| compound | space group | case | functional | remark | result | expt. |
|---|---|---|---|---|---|---|
| Sr2BiAlO6 | P21/c, no. 14 | (001) face | r2SCAN | - | surface energy 0.91 J/m² | - |
| NaCr2OF5 | Pmc21, no. 26 | - | r2SCAN+U | - | volume 11.8 Å³ per atom | - |
| Zr2Ir | I4/mcm | +4.5% shear strain between [100] and [001] | HSE06 | without LO-TO splitting | highest zone-center phonon frequency 208 cm⁻¹ | - |
| delafossite CoPdO2 | R-3m, no. 166 | neutral O vacancy (VO), O-rich growth conditions | r2SCAN+U | - | unrelaxed formation energy 4.41 eV; change of net moment 0.0 μB | - |
| Mg3Ge2 | P43212, no. 96 | In-on-Ge substitution (InGe), 1 out of 16 | LDA | doubtful: it includes the strain energy of another functional's geometry | substitution energy 0.28 eV | - |
| BaAlZn2 | Fm-3m, no. 225 | - | MACE-MPA-0 (machine-learned potential) | - | volume 24.1 Å³ per atom | - |
| BaBi2O6 | Fddd | - | r2SCAN | - | energy above hull 24 meV/atom; cohesive energy 4.10 eV/atom; density 6.92 g/cm³; formation energy with spin-orbit coupling -1.372 eV/atom | - |
| HfPt6Ga | P4/mmm | neutral Pt vacancy (next to 4 Ga and 8 Pt), 32-atom cell, from the pure elements | PBEsol | - | formation energy 1.46 eV | - |
| Mg2CdZnSe4 | Pmm2, no. 25 | - | PBEsol | - | mean electronic relative permittivity 5.987; long-wavelength refractive index (mean over directions) 2.447 | - |
| FeW3(PO4)6 | P1, no. 1 | - | r2SCAN+U | - | site moments (Fe) 4.10 μB | - |
| AgMgGaF6 | P-31c | - | HSE06 | - | calculated band gap 4.56 eV | - |
| K2NaVOF5 | I4mm, no. 107 | - | r2SCAN+U | - | mean spins with what they induce (V) 1 μB | - |
| Rb4Y3SbS8 | R-3m, no. 166 | - | r2SCAN with spin–orbit coupling | - | r2SCAN gap with the coupling 2.19 eV | - |
| Na2LiAu3 | P63/mmc, no. 194 | - | HSE06 | - | calculated band gap 0.00 eV | - |
| Sr3Ag2Al7 | R-3m, no. 166 | - | r2SCAN | - | field gradient Vzz (Ag) -5.00 ×10²¹ V/m²; field gradient's asymmetry (Ag) 0.00 | - |
| Ba3SiBr2 | C2/m, no. 12 | - | r2SCAN+rVV10 | - | nearest neighbours (Ba–Si) 3.22 Å; nearest neighbours (Ba–Br) 3.36 Å | - |
| TlRbLi2TeSe | Pm | 2 + 2 superlattice | PBEsol | - | formation energy -0.92 eV per atom | - |
| Zr5Sb3As | P63/mcm | - | PBEsol with spin–orbit coupling | - | superconducting temperature at other mu star (0.10) 3.2 K; superconducting temperature at other mu star (0.16) 1.2 K | - |
| BaCaZn17 | R3m | - | r2SCAN | - | resistivity times mean free path along worst axis 18.3 ×10⁻¹⁶ Ω m² | - |
| Sr6Au5P | Immm, no. 71 | - | r2SCAN | - | permittivity at 633 nm (ε1) -3.0; permittivity at 633 nm (ε2) 10 | - |
| Bi2Se3 | P21/m, no. 11 | (101) face, outermost layer Bi2Se3, subsurface Bi2Se3 | r2SCAN+rVV10 | - | surface energy 0.39 J/m² | - |
| Rh2AgIn3 | P4/mmm | - | SevenNet-l3i5 (machine-learned potential) | - | elastic constant C44 3.18 GPa; Poisson's ratio (Hill average) 0.461; longitudinal speed of sound in a polycrystal 3.425 km/s; transverse speed of sound in a polycrystal 0.924 km/s; elastic Debye temperature 118.7 K | - |
| BiMn3(BO3)4 | C2, no. 5 | - | r2SCAN+U | - | nearest neighbours (B–O) 1.36 Å; nearest neighbours (Mn–O) 1.90 Å; nearest neighbours (Bi–O) 2.32 Å | - |
| Sc6Al2CN | Fm-3m | - | MS1 | - | density of states within about 0.2 eV of the Fermi level 0.320 states/eV per atom | - |
| C26H24Br2CoN4O8 | P-1, no. 2 | - | r2SCAN+rVV10 | - | site moments (Co) 2.59 μB | - |
| Tl2PbZrSe4 | C2/c, no. 15 | - | PBEsol, with HSE06's band energies | - | acoustic phonons' share of the holes' resistance, to the nearest 5% 0.00 %; momentum relaxation time of holes 25 fs; hole mobility from full matrix elements, along the best axis 190 cm²/(V s); size of the Seebeck coefficient with 10¹⁸ holes per cm³, by that model 340 μV/K; holes' density-of-states mass on HSE06's bands 0.32 mₑ; weighted hole mobility, the mobility times the density-of-states mass to the power 3/2 26 cm²/(V s) | - |
| GeSi11C12 | P-4m2, no. 115 | carriers: electrons | HSE06 with spin-orbit coupling where it matters, at 300 K | - | density-of-states mass of the electrons in HSE06 0.51 mₑ | - |
| CaSn4Te5 | I4/mmm, no. 139 | - | r2SCAN+rVV10 | - | shear modulus 28.3 GPa; Young's modulus 70.2 GPa; Poisson ratio 0.24; density 6.00 g/cm³; hydrostatic bulk modulus 45.3 GPa; universal anisotropy index 2.5 | - |
| La3CBi | Pnma | (100) surface, ending in La over La and C | r2SCAN+rVV10 | - | work function 2.96 eV | - |
| β-BiTaO4 | - | Ni-on-Bi substitution (NiBi) (site 2 of 2), 25% Ni substitution | TASK | doubtful | calculated widest gap near the Fermi level 1.667 eV | undoped BiTaO4 (P-1): band gap 3.06 eV (powder, UV-vis diffuse reflectance) |
| alpha-Cs2CdI4 | P21/m | - | r2SCAN+rVV10 and r2SCAN | - | strongest Raman line 122 cm-1; strongest Raman line percent of area 37; strongest Raman line efficiency 290 ×10⁻⁹ per cm per sr; total Raman efficiency 780 ×10⁻⁹ per cm per sr; mean electronic permittivity 3.27 | - |
| LaNpN3 | Pnma, no. 62 | - | r2SCAN | - | sizes of spin moments (with spin-orbit coupling, Np) 1.05 μB | - |